## Nb5Si3 (tetragonal, I4/mcm, Z = 4, X-ray diffraction)
Measured results
unit cell volume: 515.2 Å³, or 16.10 Å³ per atom

## CeZnPt (Pnma, 12 atoms per cell, X-ray diffraction)
Measured results
unit cell volume: 249 Å³, or 20.75 Å³ per atom

## CaNiP2O7 (P-1, 22 atoms per cell, diffraction)
Measured results
unit cell volume: 249 Å³, or 11.32 Å³ per atom

## Sr2AlTaO6 (double perovskite, Fm-3m, Z = 4)
Measured results
unit cell volume: 472.9 Å³, or 11.82 Å³ per atom

## HgBa2CaCu2O6 (tetragonal Hg-1212, P4/mmm, Z = 1)
Measured results
unit cell volume: 187.7 Å³, or 15.64 Å³ per atom

## CuV2S4 (cubic spinel, Fd-3m, 56 atoms per cell)
Measured results
unit cell volume: 941.2 Å³, or 16.81 Å³ per atom

## HoZn2 (Imma, 12 atoms per cell, diffraction)
Measured results
unit cell volume: 239.8 Å³, or 19.98 Å³ per atom

## Gd2Hf2O7 (pyrochlore, Fd-3m, Z = 8, X-ray diffraction)
Measured results
unit cell volume: 1154 Å³, or 13.12 Å³ per atom

## PbTe (Fm-3m, 8 atoms per cell, 300 K)
Measured results
unit cell volume: 268.6 Å³, or 33.57 Å³ per atom

## Cs2NaSmCl6 (cubic elpasolite, Fm-3m, Z = 4, 300 K)
Measured results
unit cell volume: 1272 Å³, or 31.79 Å³ per atom

## Cs2TlVF6 (cubic elpasolite, Fm-3m, 40 atoms per cell)
Measured results
unit cell volume: 787.1 Å³, or 19.68 Å³ per atom

## NdAl7Au3 (R-3c, hexagonal axes, Z = 6, diffraction)
Measured results
unit cell volume: 1193 Å³, or 18.07 Å³ per atom

## AlB2 (P6/mmm, 3 atoms per cell)
Measured results
unit cell volume: 25.38 Å³, or 8.46 Å³ per atom

## C5H6O5N2 (P-1, 36 atoms per cell, 298 K, diffraction)
Measured results
unit cell volume: 342.2 Å³, or 9.51 Å³ per atom

## C4H5O2N4I (P-1, 32 atoms per cell, 150 K, diffraction)
Measured results
unit cell volume: 387.3 Å³, or 12.10 Å³ per atom

## MnPt3 (Cu3Au type, Pm-3m, 4 atoms per cell, X-ray diffraction)
Measured results
unit cell volume: 58.86 Å³, or 14.72 Å³ per atom